PBEsol+DMFT gives tetragonal Cr1 Si1 (No. 129) an electronic heat capacity coefficient γ of 2.034 mJ/(mol K²).

PBEsol+DMFT gives tetragonal Co2 Ir12 Ni1 (No. 87) ((001) plane strained biaxially by -0.8%) an electronic heat capacity coefficient γ of 61.06 mJ/(mol K²).

PBEsol+DMFT predicts that trigonal Al2 Co3 Cu1 (No. 156) (at 1.5 GPa) has an electronic heat capacity coefficient γ of 42.366 mJ/(mol K²).

PBEsol+DMFT gives Co2Al3 (P-3m1) (-2% biaxial strain in the (11-20) plane) an electronic heat capacity coefficient γ of 12.645 mJ/(mol K²).

PBEsol+DMFT gives TiCu3Ag5 (Imm2) an electronic heat capacity coefficient γ of 28.908 mJ/(mol K²).

PBEsol+DMFT gives a (10-10) slab of hexagonal Cr1 Nb1 P1 (No. 189) (slab thickness = 11.0 Å) an electronic heat capacity coefficient γ of 9.918 mJ/(mol K²).

PBEsol+DMFT gives orthorhombic Co3 Cu6 Ti1 Zr2 (No. 69) an electronic heat capacity coefficient γ of 10.57 mJ/(mol K²).

Experiment gives NbP (I41md) a Sommerfeld coefficient of 0.15 mJ/(mol K²) (below 10 K, from the heat capacity, on a single crystal). PBEsol+DMFT predicts that NbP (Pnma) has an electronic heat capacity coefficient γ of 1.858 mJ/(mol K²).

PBEsol+DMFT predicts that monoclinic Co3 Ir2 Si5 (No. 12) (+1.6% uniaxial deformation along [100]) has an electronic heat capacity coefficient γ of 16.86 mJ/(mol K²).

PBEsol+DMFT predicts that orthorhombic Ir1 O4 Ru1 (No. 65) has an electronic heat capacity coefficient γ of 11.040 mJ/(mol K²).

PBEsol+DMFT gives tetragonal As1 Pd5 Zr1 (No. 123) an electronic heat capacity coefficient γ of 7.574 mJ/(mol K²).

Experimentally, unstrained TiC (B1 (NaCl type), Fm-3m) has a Sommerfeld coefficient of 0.51 mJ/(mol K²). PBEsol+DMFT predicts that rock-salt TiC (Fm-3m) (-1% uniaxial strain along [110]) has an electronic heat capacity coefficient γ of 0.694 mJ/(mol K²).

PBEsol+DMFT gives orthorhombic Co2 Mo1 (No. 63) an electronic heat capacity coefficient γ of 10.197 mJ/(mol K²).

PBEsol+DMFT predicts that PtNb2S4Se2 (C2/m) has an electronic heat capacity coefficient γ of 3.465 mJ/(mol K²).

PBEsol+DMFT gives monoclinic Fe2 Pd1 Pt1 Te8 (No. 12) (under biaxial strain of +2% in the (001) plane, other dimensions fixed) an electronic heat capacity coefficient γ of 56.64 mJ/(mol K²).

PBEsol+DMFT gives Ti3Co3Ni2Al2 (C2/m) an electronic heat capacity coefficient γ of 21.31 mJ/(mol K²).

PBEsol+DMFT predicts that a (001) slab of orthorhombic Co3 Si1 (No. 63) (slab thickness = 5.5 Å) has an electronic heat capacity coefficient γ of 78.84 mJ/(mol K²).

PBEsol+DMFT gives rhombohedral Mo3 N1 (No. 167) an electronic heat capacity coefficient γ of 8.088 mJ/(mol K²).

PBEsol+DMFT gives orthorhombic Ag4 Co1 (No. 72) (uniaxial [100] strain of +1.5%, laterally clamped) an electronic heat capacity coefficient γ of 104.45 mJ/(mol K²).

PBEsol+DMFT gives orthorhombic Ag1 Cu1 O2 (No. 53) an electronic heat capacity coefficient γ of 10.904 mJ/(mol K²).

PBEsol+DMFT gives orthorhombic Ag1 Au1 In2 Nb2 (No. 38) an electronic heat capacity coefficient γ of 20.850 mJ/(mol K²).

PBEsol+DMFT gives trigonal C2 Cr1 Mo2 N2 Ti1 (No. 164) an electronic heat capacity coefficient γ of 15.504 mJ/(mol K²).

PBEsol+DMFT gives tetragonal Al3 Co3 Ni2 Ti2 (No. 99) an electronic heat capacity coefficient γ of 27.43 mJ/(mol K²).

PBEsol+DMFT gives tetragonal Ag1 Cd4 Li4 Ti1 (No. 83) an electronic heat capacity coefficient γ of 23.98 mJ/(mol K²).